Computed values

- Ba$_{3}$AuGa [Fmmm]: r2SCAN energy above hull 41 meV/atom, cohesive energy 2.97 eV/atom, states at Fermi level 0.84 per eV per atom, unenhanced Sommerfeld coefficient 9.90 mJ/(mol K²), density 6.22 g/cm³, formation energy with spin-orbit coupling -0.496 eV/atom
- La$_{2}$PtAs$_{2}$ [P6$_{3}$/mmc]: r2SCAN+rVV10 energy above hull 10 meV/atom, cohesive energy 5.74 eV/atom, states at Fermi level 0.13 per eV per atom, unenhanced Sommerfeld coefficient 1.50 mJ/(mol K²), density 8.23 g/cm³, formation energy with spin-orbit coupling -1.592 eV/atom
- Ni$_{2}$ZnAl [P4/mmm]: r2SCAN energy above hull 14 meV/atom, cohesive energy 4.05 eV/atom, states at Fermi level 0.52 per eV per atom, unenhanced Sommerfeld coefficient 4.84 mJ/(mol K²), density 7.47 g/cm³
- K2NiF4-type Sr$_{2}$MoO$_{4}$: PBEsol+DMFT electronic heat capacity coefficient γ 12.250 mJ/(mol K²); vs experimental value: Sommerfeld coefficient 11.97 mJ/(mol K²) (below 10 K, by heat-pulse calorimetry, on a polycrystal)
- BaAu$_{2}$SiSe$_{3}$S [P1]: r2SCAN+rVV10 isochoric heat capacity (50 K) 87.2 J/(mol K), isochoric heat capacity (100 K) 134.4 J/(mol K), isochoric heat capacity (200 K) 172.0 J/(mol K), isochoric heat capacity (298 K) 185.6 J/(mol K), isochoric heat capacity (600 K) 196.0 J/(mol K), isochoric heat capacity (1000 K) 198.4 J/(mol K)
- Li$_{2}$CdSiO$_{4}$ [Pnma]: r2SCAN vibrational entropy (50 K) 9.6 J/(mol K), vibrational entropy (100 K) 32.0 J/(mol K), vibrational entropy (200 K) 83.2 J/(mol K), vibrational entropy (298 K) 132.0 J/(mol K), vibrational entropy (600 K) 244.0 J/(mol K), vibrational entropy (1000 K) 339.2 J/(mol K)
- CaNi [R$\bar{3}$m]: r2SCAN+rVV10 energy above hull 7 meV/atom, cohesive energy 3.65 eV/atom, states at Fermi level 0.67 per eV per atom, unenhanced Sommerfeld coefficient 3.16 mJ/(mol K²), density 3.37 g/cm³
- LaHICl [P6$_{3}$mc]: r2SCAN+rVV10 isochoric heat capacity (50 K) 32.0 J/(mol K), isochoric heat capacity (100 K) 56.8 J/(mol K), isochoric heat capacity (200 K) 71.2 J/(mol K), isochoric heat capacity (298 K) 78.4 J/(mol K), isochoric heat capacity (600 K) 91.2 J/(mol K), isochoric heat capacity (1000 K) 96.0 J/(mol K)
- MnHfSb$_{2}$O$_{8}$ [Cmmm]: r2SCAN+U vibrational entropy (50 K) 12 J/(mol K), vibrational entropy (100 K) 49 J/(mol K), vibrational entropy (200 K) 139 J/(mol K), vibrational entropy (298 K) 220 J/(mol K), vibrational entropy (600 K) 397 J/(mol K), vibrational entropy (1000 K) 542 J/(mol K)
- PdTi3S6 [R-3]: r2SCAN energy above hull 0.0 meV/atom, cohesive energy 4.97 eV/atom, states at Fermi level 0.25 per eV per atom, unenhanced Sommerfeld coefficient 5.8 mJ/(mol K²), density 4.06 g/cm³
- YNiGa2 [Cmmm]: r2SCAN energy above hull 0.0 meV/atom, cohesive energy 4.32 eV/atom, states at Fermi level 0.45 per eV per atom, unenhanced Sommerfeld coefficient 4.24 mJ/(mol K²), density 6.69 g/cm³
- Pt$_{3}$Cu$_{3}$Al$_{2}$ [Pmmm]: r2SCAN energy above hull 35 meV/atom, cohesive energy 5.11 eV/atom, states at Fermi level 0.22 per eV per atom, unenhanced Sommerfeld coefficient 4.24 mJ/(mol K²), density 12.84 g/cm³, formation energy with spin-orbit coupling -0.602 eV/atom